[HSE06 hybrid DFT] MnRh (space group Pm3̄m), all spins aligned parallel: calculated band gap = 0.00 eV
[HISS+SOC] VMoN (space group P4/nmm): calculated band gap = 0.00 eV
[HSE06 hybrid DFT] Ti₄Zn (space group I4/mmm), -2.4% (100) biaxial strain: calculated band gap = 0.00 eV
[G0W0 from r²SCAN] Pb₅S₂I₆ (space group C2/m), at the r2SCAN+rVV10 geometry: calculated band gap = 2.82 eV; vs measured: optical gap = 2.0 eV (approximate value, reflection spectra)
[HSE06 hybrid DFT] SbNbO₄ (space group Cmc2₁), +0.8% (001) biaxial strain: calculated band gap = 3.32 eV; vs measured: unstrained SbNbO4 (Pna21): band gap = 3.1 eV (powder)
[r2SCAN meta-GGA] ScPt₂Pb (space group Fm3̄m): calculated band gap = 0.00 eV
[HSE06 hybrid DFT] CuIn₃Sb₂Te₂ (space group P4̄m2): calculated band gap = 0.48 eV
[r²SCAN+rVV10] Mo₂SeS₃ (space group Pm), 2D sheet, 1 monolayer: calculated band gap = 1.84 eV; vs measured: Mo2SeS3 (alloy, P63/mmc): optical gap = 1.79 eV (1 layer, photoluminescence)